## Ga6As5Sb (No. 25), silicon-on-arsenic substitution (Si_{As}) (site 2 of 3), 1 out of 20
SG4 results
remark: doubtful: it includes the strain energy of another functional's geometry
substitutional energy: 0.94 eV

## IrV2C (No. 160)
r2SCAN+D3(BJ)-ATM+SOC results
N(E) within ~0.2 eV of EF: 0.496 states/eV per atom
Fermi-surface average of vF: 3.152 10⁵ m/s

## Al4ThC4 (No. 87)
r2SCAN results
total magnetic moment per atom: 0.00 μ_B/atom

## V12Ga3Sn (Pmmm)
r2SCAN+SOC results
N(E) within ~0.4 eV of EF: 1.281 states/eV per atom

## Fm-3m ErAs(100) on P42/mnm SnO2(110)
r2SCAN+rVV10 results
remark: this method failed a lab check: work of separation
work of separation per unit area: 1.27 J/m^2

## scandium(III) selenide (No. 70), hydrogen interstitial (H_{i})
r2SCAN with HSE06 band edges results
charge-state transition level (+1/-1) referenced to the VBM: 1.19 eV
charge-state transition level (+1/-1) under the CBM: 0.27 eV

## filled skutterudite Fe4NaSb12, double counting: fixed, bands: r2scan, kelvin: 600
r2SCAN+DMFT at 600 K with a fixed double counting, paramagnetic results
energy gap from paramagnetic DMFT: 0.0 eV
largest persistent on-site moment along one axis in the paramagnetic DMFT solution: 0.78 μ_B
largest DMFT instantaneous on-site magnetic moment (z component): 1.76 μ_B
experiment: Fe4NaSb12 (Im-3): band gap = 0 eV (a metal, no gap)

## MgCaBaAsP (No. 36), electrons
HSE06 + spin-orbit coupling results
(S²σ/τ)_max at T = 300 K: 3.6 ×10¹⁰ W/(m K² s)
(S²σ/τ)_max at T = 600 K: 12 ×10¹⁰ W/(m K² s)
(S²σ/τ)_max at T = 900 K: 25 ×10¹⁰ W/(m K² s)

## GeSeS (No. 25), temp. 600 K
r2SCAN+rVV10 results
wavenumber below which vibrational modes carry 50% of the heat current: 59 cm⁻¹
wavenumber below which vibrational modes carry 90% of the heat current: 130 cm⁻¹

## niobium disulfide (No. 166)
r2SCAN+rVV10 results
shortest Nb–S bond length: 2.48 Å

## CoNaS2 (No. 164)
r2SCAN shifted to the HSE06 gap results
calculated absorption edge offset above Eg: 0.57 eV
E_onset (direct absorption, α = 10/μm): 2.70 eV
direct absorption coefficient at 589 nm: 0.00 per μm
theoretical maximum power conversion efficiency of a 0.5 μm thick solar cell from direct absorption: 7.8 %

## Pd3K2S4 (No. 70)
r2SCAN results
shear modulus: 10.4 GPa
Young's modulus (Y): 27.8 GPa
Poisson's ratio ν: 0.34
theoretical density: 4.13 g cm⁻³
hydrostatic bulk modulus: 25.3 GPa
Ranganathan–Ostoja-Starzewski anisotropy index: 0.68

## ReWMoVSe8 (No. 25)
LDA results
atomic volume: 18.7 Å³/atom

## AgInCr4Se8 (F-43m), (110) surface, ending in Cr over 2 Se
r2SCAN results
surface formation energy: 0.83 J/m^2

## U3Ga5 (Cmcm)
r2SCAN results
highest spin moment in any atom-centred sphere: 2.47 μ_B
energy difference E_non-AM − EAM between the most stable non-altermagnetic and altermagnetic orders: -51 meV per magnetic atom

## InAlF6 (C2/m)
r2SCAN+rVV10 results
effective valence band density of states (300 K): 9.8e+20 cm^-3
ΔE(VB1–VB2): 0.00 eV

## A15 Mo3Pt (Pm-3n)
PBEsol + spin-orbit coupling results
temperature coefficient of resistivity at 300 K: 0.35 % per K
ρ(77 K): 12 μΩ-cm
8 nm wire resistivity at 300 K along the best of three axes: 73 μΩ-cm
current-weighted average electron MFP ⟨ℓ⟩ at 300 K: 1.8 nm
Drude relaxation time at 300 K: 3.5 fs
Wiedemann–Franz estimate of κe at T = 300 K: 11 W/m-K

## silver tetrafluoroaurate (No. 70)
r2SCAN results
shear modulus: 13.7 GPa
Young's modulus (Y): 36.5 GPa
Poisson's ratio ν: 0.34
theoretical density: 7.01 g cm⁻³
hydrostatic bulk modulus: 33.1 GPa
Ranganathan–Ostoja-Starzewski anisotropy index: 1.3

## amorphous P1O2.14N0.24 on monolayer WS2
r2SCAN results
remark: a learned potential made the glass; this method failed its lab check
insulator density: 1.888 g cm⁻³
optical permittivity of the dielectric: 2.033

## GaCo2Ho6 (No. 71)
r2SCAN results
Fermi-level density of states: 0.66 per eV per atom

## InCdAsS (No. 160), tin-on-indium substitution (Sn_{In}), Δμ at the growth limit of lowest defect ΔHf
r2SCAN+rVV10 with HSE06 band edges results
ΔHf (EF = E_VBM + Eg/2): -0.18 eV

## ordered Ba0.5Sr0.5Te (No. 123)
sX-LDA results
calculated energy gap: 2.02 eV

## Al2Se2S (Imm2)
r2SCAN+rVV10 and r2SCAN results
remark: signs depend on the cell's orientation
piezoelectric charge coefficient d15: 4.9 pC/N
piezoelectric charge coefficient d24: 10.4 pC/N
piezoelectric charge coefficient d31: 0.6 pC/N
piezoelectric charge coefficient d32: 1.2 pC/N
piezoelectric charge coefficient d33: -0.8 pC/N

## CdLiRb2F6 (No. 225)
HSE12 results
N(E) within ~0.4 eV of EF: 0.412 states/eV per atom